First-principles data

Task: estimate the HSE06 result for Pb3SnTe4 (Pm-3m).
Answer: computed Eg^dir 0.36 eV

Q: What does HSE06 give for orthorhombic lithium iron(II) chloride (Imma)?
A: The computed Eg^dir is 3.98 eV.

Task: estimate the HSE06 result for SnVO4 (I41md).
Answer: computed Eg^dir 2.76 eV and computed band gap with SOC 2.76 eV

Q: What does HSE06 give for Tl2ZnSnF6 (R-3)?
A: The computed Eg^dir is 3.74 eV, the computed band gap with SOC is 3.53 eV and the computed min. direct gap (incl. SOC) is 3.57 eV.

Task: estimate the r2SCAN+rVV10 result for Ba3SiO (Pnma).
Answer: computed Eg^dir 0.44 eV

Q: What does r2SCAN+rVV10 give for C11H21AuCl4N2 (Cmc21)?
A: The computed Eg^dir is 1.57 eV and the computed band gap with SOC is 1.61 eV.

Q: What does HSE06 give for Cs2SnSe2S (C2/m)?
A: The computed Eg^dir is 3.00 eV, the computed band gap with SOC is 2.99 eV and the computed min. direct gap (incl. SOC) is 2.99 eV.

Q: What does r2SCAN give for MnScAlS4 (Imma)?
A: The computed Eg^dir is 0.39 eV.

Task: estimate the GW (G₀W₀@r2SCAN) result for AuI (gold monoiodide) (P42/ncm).
Answer: computed Eg^dir 2.78 eV, quasiparticle weight at the valence band maximum 0.77, quasi-particle pole strength at the conduction band bottom 0.79, computed band gap with SOC 2.33 eV and computed min. direct gap (incl. SOC) 2.60 eV

Task: estimate the HSE06 result for PaFeH6 (R-3m).
Answer: computed Eg^dir 2.40 eV

Task: estimate the r2SCAN+rVV10 result for Hg2Tl6SeS2 (C2/m).
Answer: computed Eg^dir 0.48 eV and computed band gap with SOC 0.00 eV

Q: What does an optimally tuned hybrid with spin-orbit coupling give for SrHI3O9 (P21/c) (r²SCAN-relaxed geometry)?
A: The computed Eg^dir is 5.53 eV.

Q: What does r2SCAN+U give for Sr6MnIn(BO3)6 (P-1)?
A: The computed Eg^dir is 1.46 eV.

Q: What does HSE06 give for BaReO4 (I41/a)?
A: The computed Eg^dir is 2.04 eV.

Task: estimate the HSE06 result for C13H11NNiO6 (P-1).
Answer: computed Eg^dir 4.12 eV

Task: estimate the HSE06 result for RbK2Sn2Br7 (Imm2).
Answer: computed Eg^dir 2.31 eV, computed band gap with SOC 2.20 eV and computed min. direct gap (incl. SOC) 2.20 eV

Q: What does r2SCAN+rVV10 give for Tl3HoSc2Se6 (C2/m) (remark: 4f levels left out)?
A: The computed Eg^dir is 1.43 eV, the computed band gap with SOC is 0.93 eV and the computed min. direct gap (incl. SOC) is 1.27 eV.

Q: What does r2SCAN give for Rb4V2O7 (C2/m)?
A: The computed Eg^dir is 3.95 eV.

Q: What does HSE06 give for HfOsBe4 (F-43m)?
A: The computed Eg^dir is 0.51 eV, the computed band gap with SOC is 0.38 eV and the computed min. direct gap (incl. SOC) is 0.47 eV.

Q: What does HSE06 give for CsRbSr2As2 (P4mm)?
A: The computed Eg^dir is 1.74 eV and the computed band gap with SOC is 1.50 eV.

Q: What does HSE06 give for Rb3SbO4 (I-42m)?
A: The computed Eg^dir is 4.22 eV, the computed band gap with SOC is 4.13 eV and the computed min. direct gap (incl. SOC) is 4.22 eV.

Task: estimate the HSE06 result for Sr2LuReO6 (P-1).
Answer: computed Eg^dir 1.07 eV

Task: estimate the HSE06 result for CaFeAs2O7 (P21/c).
Answer: computed Eg^dir 2.73 eV

Q: What does HSE06 give for CuZn2FeO4 (P-3m1)?
A: The computed Eg^dir is 1.75 eV.

Task: estimate the HSE06 result for vacancy-ordered double perovskite cesium chloroplatinate.
Answer: computed Eg^dir 3.31 eV, computed band gap with SOC 3.17 eV and computed min. direct gap (incl. SOC) 3.17 eV
Measurements on it find an optical gap of 2.16 eV (powder).

Q: What does HSE06 give for Sn4GeSi3 (P-43m)?
A: The computed Eg^dir is 0.80 eV.

Task: estimate the r2SCAN result for CuAl3PN5 (P21).
Answer: computed Eg^dir 2.90 eV

Q: What does HSE06 give for CaSe4Br6 (P-1)?
A: The computed Eg^dir is 2.46 eV and the computed band gap with SOC is 2.27 eV.

Task: estimate the LAK result for Rb2SiP2 (Ibam).
Answer: computed Eg^dir 2.26 eV and computed band gap with SOC 1.66 eV

Q: What does HSE06 give for Fr2KTlBr6 (Fm-3m)?
A: The computed Eg^dir is 2.58 eV, the computed band gap with SOC is 2.48 eV and the computed min. direct gap (incl. SOC) is 2.48 eV.

Q: What does HSE06 give for LuMn2O5 (Pbam)?
A: The computed Eg^dir is 3.08 eV.

Q: What does r2SCAN give for Li3IrH6 (Pnma)?
A: The computed Eg^dir is 3.60 eV and the computed band gap with SOC is 3.32 eV.